DFT results

Crystal & Symmetry & System & Theory & Remark & Result & experiment \\
\hline
LaCo$_{2}$B$_{2}$ & I4/mmm & under 12 GPa pressure & DFT (LDA) & - & mean atomic volume 11.7 A^3/atom & - \\
WZ aluminium arsenide & - & - & DFT (r2SCAN) & signs depend on the cell's orientation & second-harmonic generation coefficient d33 26.7 pm/V; second-harmonic generation coefficient d31 -11.1 pm/V & - \\
CrBO$_{4}$ & I$\bar{4}$ & (100) facet, 4.6 Å thick film & r2SCAN+rVV10 & - & surface electron affinity (EA) 6.37 eV & - \\
Hg$_{4}$SSe$_{3}$ & Cm & - & MACE-MPA-0 (machine-learned potential) & - & frequency of the lowest Γ-point optical mode (negative values denote imaginary frequencies) 20.71 cm^-1 & - \\
LiFeB4 & Pbam & no spin & DFT (r2SCAN) & - & K$_{0}$ 193 GPa & - \\
CaCuZnSn2 & I-4m2 & - & DFT (r2SCAN) & - & plasma frequency 4.69 eV; root mean square (RMS) electron velocity on the Fermi surface 9.76 ×10⁵ m/s; ρ$_{0}$ × λ 22.3 ×10⁻¹⁶ Ω m²; minimum plasma frequency 3.72 eV; ħω_p (max) 5.10 eV; resistivity × MFP along the best axis 19.3 ×10⁻¹⁶ Ω m² & - \\
Nb3P2 & P4/m & start: r²SCAN & G0W0@r2SCAN & - & G0W0 electron lifetime at 2 eV 7.0 fs; electron IMFP at 2 eV (G0W0) 1.9 nm; hot-hole lifetime at 2 eV (G0W0) 8.3 fs; inelastic scattering length of holes at 2 eV in the G0W0 approximation 1.62 nm; electron IMFP at 5 eV (G0W0) 0.4 nm & - \\
F$\bar{4}$3m InP(110)/P$\bar{3}$m1 CaCd$_{2}$Sb$_{2}$(0001) stack & - & - & r2SCAN+rVV10 & - & work per unit area to separate the interface into two free surfaces 0.72 J/m2; closest atomic contact across the interface 2.54 Å; interface dipole Δ 0.58 eV & - \\
ScGaO$_{3}$ & Pnma & - & DFT (r2SCAN) & - & elastic modulus c$_{11}$ 434 GPa; elastic modulus c$_{12}$ 162 GPa; elastic modulus c$_{13}$ 145 GPa; elastic modulus c$_{22}$ 244 GPa; elastic modulus c$_{23}$ 142 GPa; elastic modulus c$_{33}$ 361 GPa & - \\
dicesium chromate (Cs$_{2}$CrO$_{4}$) & Pnma & - & PBE+D3 & - & mean atomic volume 21.6 A^3/atom & volume = 20.71 Å³/atom (diffraction) \\
WV$_{4}$Al & F$\bar{4}$3m & - & MACE-MPA-0 (machine-learned potential) & - & mean atomic volume 14.3 A^3/atom & - \\
Pd$_{4}$Au$_{3}$Bi & I4/mmm & - & DFT (r2SCAN) & - & optical reflectivity R at 450 nm 53 %; optical reflectivity R at 550 nm 59 %; optical reflectivity R at 633 nm 62 %; optical reflectivity R at 650 nm 62 % & - \\
zirconium nitride fluoride (ZrNF) & P2$_{1}$/c & (100) facet, F termination above Zr & DFT (r2SCAN) & - & direction-averaged surface stress (tensile positive) -3.9 N/m & - \\
KNaRuBr$_{6}$ & P312 & - & r2SCAN+rVV10 & - & energy above hull (E$_{hull}$) 65 meV per atom; cohesive energy 2.95 eV per atom; density 3.68 g/cm3 & - \\
columbium (Nb) & Cccm & - & DFT (r2SCAN) & - & elastic modulus c$_{11}$ 200 GPa; elastic modulus c$_{12}$ 177 GPa; elastic modulus c$_{13}$ 130 GPa; elastic modulus c$_{22}$ 213 GPa; elastic modulus c$_{23}$ 131 GPa; elastic modulus c$_{33}$ 244 GPa & - \\
CsAgPbF6 & P312 & neutral Li interstitial, 27-atom cell, from the pure elements & DFT (LDA) & doubtful: it includes the strain energy of another functional's geometry & defect formation energy -2.80 eV & - \\